Simulation summary

Task: estimate the r2SCAN result for SrCuVO$_{4}$(OH) (P2$_{1}$2$_{1}$2$_{1}$).
Answer: volume 11.9 Å³/atom

Task: estimate the MACE-MPA-0 (machine-learned potential) result for HgAsP (R3m).
Answer: volume 27.5 Å³/atom

Q: What does r2SCAN give for Sr$_{5}$Tl$_{3}$ (I4/mcm)?
A: The volume is 39.3 Å³/atom.

Task: estimate the r2SCAN result for NbRhIr$_{2}$ (P4/mmm).
Answer: volume 14.7 Å³/atom

Task: estimate the PET-OMat-S (machine-learned potential) result for ordered In$_{0.5}$Ga$_{0.5}$Se (P4$_{2}$/m).
Answer: volume 39.1 Å³/atom

Task: estimate the optB86b-vdW result for Na$_{2}$Ga$_{2}$GeS$_{6}$ (Fdd2).
Answer: volume 23.5 Å³/atom
When Na2Ga2GeS6 (Fdd2) is measured, the volume is 23.31 Å³/atom (293 K, diffraction).

Task: estimate the PET-OMat-S (machine-learned potential) result for Sr3Ti2O6 (I4/mmm).
Answer: volume 14.3 Å³/atom

Task: estimate the HSE06 result for W$_{2}$Al$_{2}$S$_{5}$O$_{3}$ (Imm2).
Answer: volume 15.5 Å³/atom

Task: estimate the SCAN result for cubic Laves phase LuAl$_{2}$.
Answer: volume 18.9 Å³/atom

Q: What does r2SCAN give for ScMgIn (P6$_{3}$/mmc)?
A: The volume is 22.1 Å³/atom.

Task: estimate the r2SCAN+rVV10 result for hexagonal DyInO$_{3}$.
Answer: volume 13.9 Å³/atom

Task: estimate the EAM (force field) result for Ag$_{2}$Cu$_{5}$ (R$\bar{3}$m).
Answer: volume 13.5 Å³/atom

Q: What does HSE06 give for Cu$_{2}$CdGeSe$_{2}$Te$_{2}$ (C2)?
A: The volume is 26.0 Å³/atom.

Q: What does r2SCAN give for ScZrRuGa (P4mm)?
A: The volume is 17.8 Å³/atom.

Task: estimate the r2SCAN+U result for RbMnCl$_{2}$F (P4/mmm).
Answer: volume 22.4 Å³/atom

Task: estimate the r2SCAN result for LaYPd$_{4}$Al$_{2}$ (P$\bar{6}$m2).
Answer: volume 19.7 Å³/atom

Task: estimate the PET-OMat-S (machine-learned potential) result for MnCu$_{5}$As (P4/mmm).
Answer: volume 13.9 Å³/atom

Q: What does MACE-MPA-0+D3(BJ) (machine-learned potential) give for SiS$_{2}$ (P4$_{2}$/nmc)?
A: The volume is 20.4 Å³/atom.
In experiments on SiS2 (I-42d), the volume is 21.34 Å³/atom (diffraction).

Q: What does r2SCAN+rVV10 give for C$_{9}$H$_{9}$BN$_{6}$O$_{3}$ (P6$_{3}$/m)?
A: The volume is 9.5 Å³/atom.

Task: estimate the r2SCAN+rVV10 result for RbTlGeS3 (C2/m).
Answer: volume 28.3 Å³/atom

Q: What does r2SCAN give for Hf$_{5}$B$_{6}$ (Cmmm)?
A: The volume is 12.1 Å³/atom.

Task: estimate the r2SCAN result for TiHf$_{2}$O$_{6}$ (P$\bar{3}$1m).
Answer: volume 11.5 Å³/atom

Task: estimate the PBEsol result for FeCoPt$_{5}$ (R3m).
Answer: volume 14.1 Å³/atom

Task: estimate the r2SCAN result for Ac$_{2}$UPuN$_{4}$ (P2/m).
Answer: volume 17.4 Å³/atom

Task: estimate the r2SCAN result for palmierite-type Ba$_{3}$V$_{2}$O$_{8}$ (-1% biaxial strain parallel to (0001)).
Answer: volume 15.7 Å³/atom
Experimentally, unstrained Ba3V2O8 (R-3m) has a volume of 15.88 Å³/atom (diffraction).

Q: What does PBEsol give for Ni$_{2}$CuIn (I4/mmm)?
A: The volume is 12.8 Å³/atom.

Task: estimate the HSE06 result for CsGeBiI6 (P312).
Answer: volume 51.9 Å³/atom

Q: What does PBEsol give for Ni$_{2}$InSn$_{3}$ (P4$_{2}$/mcm)?
A: The volume is 19.5 Å³/atom.

Q: What does PBEsol give for CuMnCl$_{3}$ (R$\bar{3}$)?
A: The volume is 21.2 Å³/atom.

Task: estimate the r2SCAN result for Sc$_{2}$Co$_{2}$In (P4/mbm).
Answer: volume 17.4 Å³/atom

Task: estimate the LAK result for antiperovskite Sc$_{3}$InN (Pm$\bar{3}$m) (at 6 GPa).
Answer: volume 17.5 Å³/atom
Measurements on Sc3InN (Pm-3m) at ambient pressure find a volume of 17.60 Å³/atom (diffraction).

Q: What does PBEsol+U give for ilmenite-type CuVO$_{3}$ (R$\bar{3}$)?
A: The volume is 10.1 Å³/atom.